Computed values

Crystal	Space group	Case	Functional	Remark	Result	expt.
type-II clathrate Ge	Fd-3m	-	DFT-r2SCAN	-	phonon free energy at 50 K 35 meV per atom; phonon free energy at 100 K 31 meV per atom; phonon free energy at 200 K 14 meV per atom; phonon free energy at 298 K -13 meV per atom; phonon free energy at 600 K -140 meV per atom; phonon free energy at 1000 K -367 meV per atom	-
Rb5NpO6	C2/m	-	DFT-r2SCAN	-	E(VB) − E(VB−1) 0.00 eV	-
Sr2ScNbO6	C2/m	-	DFT-r2SCAN	doubtful	directionally averaged hole effective mass (harmonic mean) 2.174 m0	-
MnCo2Fe9	P4/mmm	-	MEAM (force field)	-	shear modulus (VRH average) 42.00 GPa; E_VRH 117.1 GPa; c11 200.3 GPa; c12 186.7 GPa; c13 170.1 GPa; c33 213.3 GPa	-
NbNi4Au	F-43m	-	DFT-r2SCAN	-	niobium 4d density of states at the Fermi energy per eV per niobium atom 0.41; nickel 3d density of states at the Fermi energy per eV per nickel atom 0.68; gold 5d density of states at the Fermi energy per eV per gold atom 0.052	-
Be2SiO4	Pnma	-	DFT-HSE06	-	computed bandgap energy 8.1 eV	Be2SiO4 (R-3): band gap 8.5 eV (single crystal, 300 K, estimate from VUV reflection and luminescence excitation spectra)
MgPSe2Br	C2/m	-	M06-SX	-	computed E_g (direct) 1.656 eV	-
(N2H5)4(P4O12)	P-1	-	r2SCAN+rVV10	-	average Bader volume of P 3.0 Å3; average Bader volume of O 17.1 Å3; average Bader volume of N 13.6 Å3; average Bader volume of H 2.8 Å3	-
P63/mmc Ti(10-11) on F-43m CdS(110)	-	-	r2SCAN+rVV10	-	minimum atom–atom distance between film and substrate 2.31 angstrom; dipole potential step across the interface -0.831 eV	-
amorphous lanthanum titanium oxide (La0.63Ti0.37O1.685)	-	-	r2SCAN+rVV10	a learned potential made the glass	harmonic phonon specific heat at 100 K 0.188 kJ/(kg K); harmonic phonon specific heat at 150 K 0.272 kJ/(kg K); harmonic phonon specific heat at 200 K 0.332 kJ/(kg K); harmonic phonon specific heat at 250 K 0.374 kJ/(kg K); harmonic phonon specific heat at 300 K 0.404 kJ/(kg K); harmonic phonon specific heat at 400 K 0.441 kJ/(kg K)	-
NaLiBaMgP2	Pmc21	-	DFT-r2SCAN	-	magnetization M 0.0 Bohr magnetons per atom	-
MoBr2Cl3	P-1	-	r2SCAN+U+rVV10	-	effective density of states in the valence band at 300 K 1.4e+20 cm⁻³; separation of the two highest valence bands in the VBM spin channel 0.10 eV; depth of the opposite-spin valence-band top below the VBM 0.46 eV	-
cubic Na3Sb	-	+0.5% uniaxial strain parallel to [001]	MACE-MPA-0 (machine-learned potential)	-	mean atomic volume 26 A^3/atom	unstrained Na3Sb (P63/mmc): volume 29.48 Å³/atom (diffraction)
Rh2PdSb	P4/mmm	-	DFT-r2SCAN	-	unscreened Drude plasma energy 3.20 eV; smallest principal Drude plasma energy ħω_p 2.92 eV; energy of the lowest plasmon mode 18.55 eV; LSPR quality factor −ε′/ε″ (λ = 633 nm) 0.14; total solar absorptance of an opaque surface 36 %; luminous transmittance T_lum for a 10 nm thin film 13 %	-
Ba2GaNpO6	Fm-3m	-	DFT-r2SCAN	-	computed bandgap energy 0.6 eV	-
MnSn2SbO8	Cmmm	-	r2SCAN+U	-	formation energy relative to the convex hull 18 meV per atom; crystallographic density D_x 6.52 g/cm3; ΔH_f (incl. SOC) -1.873 eV/atom	-
BaSrCaAu2	C2/m	-	DFT-r2SCAN	-	D(E_F) 0.50 per eV per atom	-
CuP	Cmcm	without spin polarization	r2SCAN+rVV10	-	enthalpy of formation 0.0 eV/atom	-
GeN3Cl	P21/m	-	DFT-PBEsol	-	θ_D^el 194.2 K	-
Ba2AgAu4As3	P-4m2	-	DFT-HSE06	-	computed bandgap energy 0.0 eV	-
CsKCaH4	I4mm	-	r2SCAN shifted to the HSE06 gap	-	long-wavelength refractive index 1.67; high-frequency dielectric constant 2.80; real refractive index (589 nm) 1.72; optical anisotropy Δn in the long-wavelength limit 0.002; optical anisotropy Δn (589 nm) 0.003; Abbe number (ν_d) 20	-
L12 FePt3	Pm-3m	Rh substituting for Fe, 1 in 8	AM05	not the ground state	DOS within ~0.4 eV of E_F 1.140 states/eV per atom; DOS spin polarization near E_F -31.09 %; total magnetic moment per cell 29.05 μB; maximum local spin moment 3.265 μB	-
beta-TaNO	P21/c	-	DD-r2SCANH	-	computed bandgap energy 3.2 eV	band gap 2.5 eV (approximate value)
InAsO4	I41/a	-	DFT-r2SCAN	-	electron DOS effective mass 0.23 m0; conduction-band effective DOS at 300 K 2.9e+18 cm⁻³; energy separation between the two lowest conduction bands 3.96 eV; effective mass of holes 4.3 m0; m_h* (DOS) 15 m0; effective density of states in the valence band at 300 K 1.4e+21 cm⁻³	-
Sr2MnTaO6	I4/mmm	-	r2SCAN+U	-	average Bader volume of Sr 16.1 Å3; average Bader volume of Mn 7.5 Å3; average Bader volume of Ta 8.7 Å3; average Bader volume of O 12.9 Å3	-
elpasolite Cs2LiLaBr6	-	-	r2SCAN+rVV10	-	crystallographic density D_x 4.22 g/cm3; energy above the lowest-energy combination of other phases 14 meV per atom; crystal binding energy relative to isolated atoms 3.74 eV/atom	Cs2LiLaBr6 (elpasolite, Fm-3m): density 4.2 g/cm³ (single crystal, Ce-doped)
AlTaO4	C2/m	-	DFT-r2SCAN	-	elastic stiffness C44 72.2 GPa; elastic stiffness C55 76.6 GPa; elastic stiffness C66 68.7 GPa; elastic stiffness C15 -4.1 GPa; elastic stiffness C25 -14.9 GPa; elastic stiffness C35 -0.4 GPa	-
BaIrTe	P-6m2	-	DFT-r2SCAN	-	crystallographic density D_x 8.798 g/cm3; nearest-neighbor distance averaged over all atoms 2.927 angstrom; cell parameter a 4.508 angstrom; c lattice constant 4.903 angstrom; average distance from the Ir site to its 3 nearest neighbors 2.603 angstrom	-
RbAg2Pb2F7	Immm	-	DFT-r2SCAN	-	electron effective mass 0.52 m0	-
MgCoS2	Cm	-	r2SCAN+rVV10	-	maximum on-site magnetic moment 2.15 μB; magnetisation μ_0M 0.00 T; magnitude of the spin polarization at the Fermi level 0.00 %	-
Hf4Pd15Al	P4/mmm	-	DFT-r2SCAN	-	enthalpy of formation -0.8 eV/atom	-
Ni2PdF6	P42/mnm	-	r2SCAN+U	-	basal-plane hole effective mass 2.6 m0	-